Simulation summary

Crystal & Symmetry & Case & Functional & Remark & Electron effective mass m* [m_0] & experimental value \\
\hline
SnPb2STe2 & #164 & - & revTPSS & - & 0.13 & - \\
yellow-phase caesium lead iodide & - & - & r2SCAN+rVV10 & - & 0.58 & - \\
PbTl2Cl8 & #12 & - & r2SCAN+rVV10 & - & 0.67 & - \\
PtLa2SrO5 & #127 & - & r²SCAN & - & 0.90 & - \\
wurtzite zinc telluride & #186 & uniaxial strain ∥ [11-20]: +2% & GLLB-SC & - & 0.10 & unstrained ZnTe (F-43m): electron mass = 0.13 m_e \\
PtCuCl6 & #12 & - & r2SCAN+rVV10 & - & 19.00 & - \\
P4O3S6 & #11 & - & r2SCAN+rVV10 & - & 2.20 & - \\
V3Nb2Cu15Se20 & #111 & - & r²SCAN & - & 2.70 & - \\
C18H14N4O2 & #2 & - & r2SCAN+rVV10 & - & 1.30 & - \\
Ca4AsPO & #107 & - & r²SCAN & - & 0.33 & - \\
Na4HgBi2 & R-3m & - & r2SCAN+rVV10 & - & 0.14 & - \\
YKS2 & #194 & - & TASK & - & 0.63 & - \\
Zn3STe2 & #44 & - & AK13 & - & 0.23 & - \\
InGeF5 & C2/m & - & r2SCAN+rVV10 & - & 0.79 & - \\
In3MnK3Br8 & #166 & - & r2SCAN+U+rVV10 & - & 0.65 & - \\
FeAsO4 (ferric arsenate) & #82 & - & r2SCAN+U & - & 8.30 & - \\
Tl2PbCrCl6 & P-1 & - & r2SCAN+U+rVV10 & - & 6.10 & - \\
orthorhombic iodine & #64 & - & r2SCAN+rVV10 & - & 1.60 & - \\
PdNiF5 & #2 & - & r2SCAN+U & - & 5.40 & - \\
WMoN4 & #187 & (11-20) in-plane biaxial strain of +3%, no out-of-plane cell relaxation & GGA-PBEsol & - & 0.51 & - \\
Ba4Cu2Sc2O9 & Fmmm & - & r²SCAN & - & 8.00 & - \\
HgZn3Ba4As4 & #1 & - & HSE & - & 0.42 & - \\
Ni5CrP6O24 & #146 & - & r2SCAN+U & - & 16.00 & - \\
PuAgKSe3 & #63 & - & r2SCAN+rVV10 & - & 8.50 & - \\
MgK2Cl2Br2 & #139 & - & SCAN & - & 0.38 & - \\
Y2STeH2 & #164 & - & WC & doubtful & 0.27 & - \\
ScCuOS & #166 & - & r²SCAN & - & 1.40 & - \\
Zn3Mg2STe4 & #160 & - & r²SCAN & - & 0.22 & - \\
BiLi3O4 & #139 & - & TM & - & 0.61 & - \\
K8P2S & #71 & - & r2SCAN+rVV10 & - & 0.26 & - \\
C8H8HgN4S2 & #43 & - & r2SCAN+rVV10 & - & 2.30 & - \\
Ca2PtSe & R-3m & - & mBJ & - & 0.25 & - \\